First-principles data

We ran revM11 on AlIn₂N₃ (space group P3m1, #156) and found that its calculated direct gap Eg,dir is 6.781 eV.

We ran optB88-vdW on AsBi₂Mg₄O₁₂P (space group Amm2, #38) (under an applied pressure of 3 GPa) and found that its calculated direct gap Eg,dir is 3.750 eV.

When Ag₂Ca₄Sn (space group R3̄m, #166) is calculated with r²SCAN, the position of the reflectivity dip is 720 nm and the reflectance at the dip minimum is 58 %.

We ran r2SCAN+rVV10 on tetragonal CdGeAs₂(100) covered by tetragonal AlInAs₂(001) [zincblende (100)], fit 4 and found that its shortest cross-interface distance d_min is 2.39 Å.

We ran r²SCAN on Al₄BaLa (space group F4̄3m, #216) and found that its formation energy from the elements is -0.36 eV/atom.

We ran r²SCAN on the (100) face of orthorhombic bismuth manganese trioxide and found that its ΔE_H* (r2SCAN) is -1.08 eV.

We ran r²SCAN on Ca₃O₆Pt (space group R3̄, #148) (600 K) and found that its median heat-carrier MFP is 25 nm, its median group velocity of heat-carrying phonons is 2.8 km s⁻¹ and its median lifetime of heat-carrying phonons is 7.5 ps.

When P42/ncm AuI(001) on Pbam PbZrO3(001) is calculated with r2SCAN+rVV10 with HSE06 band edges, the valence band offset ΔEv (positive if lower in PbZrO₃) is 0.591 eV and the conduction band offset ΔEc (positive if lower in PbZrO₃) is -0.841 eV.

When amorphous C57Si28O10H5 at 2.458 g/cm³ is calculated with r2SCAN+rVV10 (remark: a learned potential made the glass; this method failed its lab check; its conductivities tend to be low), the Allen–Feldman thermal conductivity κAF at T = 600 K is 1.23 W/m-K.

When gamma-indium(II) selenide is calculated with r2SCAN+rVV10, the thermal expansion coefficient along the a axis at room temperature is 8.5 ×10⁻⁶ K⁻¹, the b-axis CTE at room temperature is 8.5 ×10⁻⁶ K⁻¹ and the coefficient of thermal expansion (CTE) in the c direction at room temperature is 13.4 ×10⁻⁶ K⁻¹. In experiments on InSe (phase not stated), the linear thermal expansion coefficient is 16 10⁻⁶/K (in the basal plane, 300 K) and the linear thermal expansion coefficient is 12.4 10⁻⁶/K (along c, 300 K).

We ran HSE06 on the complex formed by a phosphorus vacancy defect and carbon replacing phosphorus in indium(III) phosphide and found that its total magnetization for charge state q = +2 is 0 μB and its total magnetization for charge state q = 0 is 0 μB.

When F₆InMnMo (space group P3̄1c, #163) (300 K) is calculated with r2SCAN+U, the upper cut-off frequency enclosing 50% of the integrated spectral thermal conductivity κ(ω) is 40 cm⁻¹ and the upper cut-off frequency enclosing 90% of the integrated spectral thermal conductivity κ(ω) is 218 cm⁻¹.

When CaO₄PRb (space group P2₁/m, #11) is calculated with r²SCAN, the energy separation ΔE to the next valence band is 0.00 eV.

When Ag3PSe4 (space group P-43m) is calculated with PBEsol, the Hill-averaged Poisson ratio is 0.408, the longitudinal wave velocity of the polycrystalline aggregate is 3.562 km s⁻¹, the polycrystalline transverse sound velocity is 1.401 km s⁻¹ and the Debye characteristic temperature from elastic data is 163.1 K.

When GaSe/SnS bilayer is calculated with HSE06 with r2SCAN's spin-orbit shift, the calculated band gap of SnS is 2.13 eV and the calculated band gap of GaSe is 2.98 eV.

We ran r²SCAN on HfMoZnZr (space group P4mm, #99) and found that its Zn-site Vzz is -1.87 ×10²¹ V/m², its electric field gradient asymmetry η at the zinc nucleus is 0.00, its unsigned quadrupole coupling constant (QCC) of Zn is 5.53 MHz and its highest Zn NQR frequency is 1.66 MHz.

We ran HISS on O₈Ta₃V (space group I4̄2m, #121) and found that its magnetization M is 0.33 μB/atom.

When cubic GeTe(111) covered by tetragonal LaOF(101) is calculated with r2SCAN+rVV10, the work of separation is 0.55 J/m^2, the shortest film–substrate distance is 1.96 Å and the dipole potential step across the interface is -2.12 eV.

When AgInSeTe (space group I2₁2₁2₁, #24) is calculated with HSE06 + spin-orbit coupling, the S_undoped(600 K) is -497 μV K⁻¹ and the S_undoped(900 K) is -330 μV K⁻¹.

We ran r2SCAN+U+rVV10 on TlSrMnCl6 (space group P-3) and found that its Curie-Weiss temperature θCW is -48 K.

We ran r²SCAN on BY₃ (space group Pnma, #62) and found that its density is 4.56 g/cc, its energy above the convex hull of competing phases is 152 meV per atom, its cohesion energy is 4.72 eV/atom and its electronic DOS g(EF) is 0.31 per eV per atom.

When Cr₅Rh₆Sb (space group C2/m, #12) is calculated with r²SCAN, the Sb-site Vzz is 1.34 ×10²¹ V/m², the electric field gradient asymmetry η at the antimony nucleus is 0.01, the unsigned quadrupole coupling constant (QCC) of Sb is 17.6 MHz and the highest Sb NQR frequency is 5.28 MHz.

We ran PBEsol on L12 NiPt₃ (space group Pm3̄m, #221) and found that its frequency of the lowest Γ-point optical mode (negative values denote imaginary frequencies) is 123.6 cm⁻¹.

When disodium tellurate (space group P2₁/c, #14) is calculated with r²SCAN, the formation energy from the elements is -1.55 eV/atom. Experimentally, Na2TeO4 (phase not stated) has a formation enthalpy of -313 kcal/mol (298 K).

When a 2D sheet of AtPoRh (space group C2/m, #12) (1 monolayer) is calculated with r2SCAN+D3(BJ), the energy of cleavage is 0.37 J/m^2.

When C12H10B2N2O2 (space group P21/c) is calculated with r2SCAN+rVV10, the mh* along b is 1.1 m_e and the hole effective mass at 7° from the a* axis is 2.9 m_e.

We ran r²SCAN on Ba6Mg19Al4 (space group I4/mmm) and found that its mean atomic volume is 28.4 Å³/atom.

When electrons in C2H3KS3 (space group P21/c) is calculated with r2SCAN + spin-orbit coupling, the absolute Seebeck coefficient S(T = 600 K) at doping level N = 1e+18 cm⁻³ is -748 μV K⁻¹, the absolute Seebeck coefficient S(T = 600 K) at doping level N = 1e+19 cm⁻³ is -550 μV K⁻¹, the absolute Seebeck coefficient S(T = 600 K) at doping level N = 1e+20 cm⁻³ is -351 μV K⁻¹ and the absolute Seebeck coefficient S(T = 600 K) at doping level N = 1e+21 cm⁻³ is -149 μV K⁻¹.

When free holes in caesium tellurite (space group P321, #150) is calculated with HSE06 + spin-orbit coupling, the absolute Seebeck coefficient S(T = 600 K) at doping level N = 1e+18 cm⁻³ is 776 μV K⁻¹, the absolute Seebeck coefficient S(T = 600 K) at doping level N = 1e+19 cm⁻³ is 578 μV K⁻¹, the absolute Seebeck coefficient S(T = 600 K) at doping level N = 1e+20 cm⁻³ is 379 μV K⁻¹ and the absolute Seebeck coefficient S(T = 600 K) at doping level N = 1e+21 cm⁻³ is 182 μV K⁻¹.

When orthorhombic molybdic oxide is calculated with r2SCAN0, the mean atomic volume is 12.9 Å³/atom. As measured, MoO3 (Pnma) has a volume of 12.68 Å³/atom (293 K, diffraction).

When S₂Sc₅Se₂Si (space group C2/m, #12) is calculated with LDA, the mean atomic volume is 18.2 Å³/atom.

When GdZrSb (space group I4/mmm) is calculated with r2SCAN+rVV10, the mean atomic volume is 25.6 Å³/atom.